Simulation summary

| Compound | Symmetry | Case | Theory | Remark | Result | experimental value |
|---|---|---|---|---|---|---|
| EuSi(PO4)2 | C2/m | - | r2SCAN meta-GGA | - | energy above hull 32 meV/atom; cohesive energy 5.81 eV/atom; density 4.39 g/cm³ | - |
| Na2SrUF8 | I-4m2, no. 119 | - | r²SCAN+U | - | sizes of spin moments (with spin-orbit coupling, U) 1.61 μB; net spin moment (with spin-orbit coupling) 1.90 μB per formula unit | - |
| MnS2 | Fd-3m, no. 227 | - | HSE06 hybrid DFT | doubtful: the gap is so narrow that the bands may be crossed or inverted | calculated band gap 0.13 eV | MnS2 (Pa-3): band gap 2.0 eV (approximate value quoted from Zhou et al.) |
| HgMn4Br8 | R-3m, no. 166 | - | r²SCAN+U+rVV10 | - | energy above hull 72 meV/atom; density 3.84 g/cm³; formation energy with spin-orbit coupling -1.079 eV/atom | - |
| Zn2Ge2P2SbAs | P1, no. 1 | - | DFT (PBEsol) | - | lowest optical phonon at the zone centre (negative if imaginary) 68.10 cm⁻¹ | - |
| PbZn(SO4)2 | R-3 | - | r2SCAN meta-GGA | - | energy above hull 15 meV/atom; cohesive energy 4.31 eV/atom; density 5.38 g/cm³; formation energy with spin-orbit coupling -1.530 eV/atom | - |
| Sr6HfO8 | Fm-3m, no. 225 | electrons | r²SCAN + SOC | - | Seebeck coefficient at 900 K (doping 1e+18 per cm³) -588 μV/K; Seebeck coefficient at 900 K (doping 1e+19 per cm³) -392 μV/K; Seebeck coefficient at 900 K (doping 1e+20 per cm³) -219 μV/K; Seebeck coefficient at 900 K (doping 1e+21 per cm³) -122 μV/K | - |
| Tl2CdTe4 | I-4 | - | r²SCAN+rVV10 | - | calculated band gap 0.39 eV | - |
| orthorhombic LaYO3 | Pnma, no. 62 | Y 3d core level, reference: yttrium, in space group 194 | r2SCAN meta-GGA | - | binding energy from the valence band top 154.23 eV; binding energy shift -1.57 eV; initial state part of the shift -3.95 eV; screening part of the shift 2.38 eV | - |
| BaLa(BO3)2 | C2/c, no. 15 | - | r2SCAN meta-GGA | - | mean phonon frequency (Ba) 78 cm-1; mean phonon frequency (La) 102 cm-1; mean phonon frequency (B) 825 cm-1; mean phonon frequency (O) 406 cm-1 | - |
| HfPd2In | P4/mmm | +1.6% biaxial strain in the (001) plane | r2SCAN meta-GGA | - | lattice constant a 3.420 Å; lattice constant c 6.277 Å; density 11.45 g/cm³; mean distance to the nearest neighbour 2.850 Å; shortest distance from Pd to its first shell of neighbours 2.815 Å; longest distance from Pd to its first shell of neighbours 2.955 Å | - |
| Cd2ZnTe3 | Imm2 | - | HSE06 hybrid DFT | - | calculated least direct gap 1.64 eV; calculated band gap with spin-orbit coupling 1.35 eV; density 5.63 g/cm³; energy above competing phases 7 meV/atom | - |
| NaBaPdF6 | C2, no. 5 | - | r2SCAN meta-GGA | - | nearest neighbours (Pd–F) 1.96 Å; nearest neighbours (Na–F) 2.23 Å; nearest neighbours (Ba–F) 2.56 Å | - |
| Nb8Ga | Fmmm | - | r2SCAN meta-GGA | - | colour CIELAB (L*) 83; colour CIELAB (a*) 2; colour CIELAB (b*) 7; colour CIELAB (C*) 8 | - |
| MgCdZnSe3 | Imm2, no. 44 | - | rev-vdW-DF2 | - | hole mass (harmonic mean over directions) 0.297 m_e | - |
| BaSrSb2 | P-62m | - | r²SCAN+rVV10 | - | mean Bader basin volume (Ba) 31.2 Å³; mean Bader basin volume (Sr) 22.9 Å³; mean Bader basin volume (Sb) 53.0 Å³ | - |
| AlN | P63mc | C migration by the interstitial mechanism, wurtzite, charge +2 | r2SCAN meta-GGA | - | migration barrier (within the (0 0 1) plane) 1.42 eV; upper bound on the migration barrier (in all three dimensions) 2.13 eV | - |
| a-HfTiOx (Hf:Ti = 77:23) | - | - | r²SCAN+rVV10 | a learned potential made the glass | electronic dielectric constant 4.69; static dielectric constant 21.6 | - |
| Ca2MnNb2O8 | C2/c, no. 15 | - | r²SCAN+U shifted to the HSE06 gap | - | refractive index at 589 nm (at 31° from a) 2.10; refractive index at 589 nm (along b) 2.13; refractive index at 589 nm (at 32° from c) 2.18 | - |
| Pr3IrO7 | Cmcm, no. 63 | - | r²SCAN shifted to the HSE06 gap | - | refractive index at long wavelengths 2.37; electronic permittivity 5.63; refractive index at 589 nm 2.58; birefringence at long wavelengths 0.065; birefringence at 589 nm 0.355; onset of direct absorption at 1 per μm 1.39 eV | - |
| CoTi3Sn2(PO4)6 | P1, no. 1 | - | r²SCAN+U | - | elastic constant (C44) 45.1 GPa; elastic constant (C55) 45.7 GPa; elastic constant (C66) 47.8 GPa; elastic constant (C14) 4.1 GPa; elastic constant (C15) 2.9 GPa; elastic constant (C16) 0.2 GPa | - |
| TiCo4Pt | F-43m, no. 216 | under biaxial strain of -1.5% in the (111) plane, other dimensions fixed | PBEsol+DMFT | - | largest lasting moment of a d shell in the paramagnet 0.590 μB; largest instantaneous moment of a d shell 1.610 μB; mass enhancement of the quasiparticles 1.855 | - |
| Zn3CoO4 | Pmn2_1, no. 31 | - | r²SCAN+U | without LO-TO splitting | highest zone-center phonon frequency 545 cm-1 | - |
| GaNbO4 | Pnc2 | - | r2SCAN meta-GGA | - | nearest neighbours (Nb–O) 1.88 Å; nearest neighbours (Ga–O) 1.93 Å | - |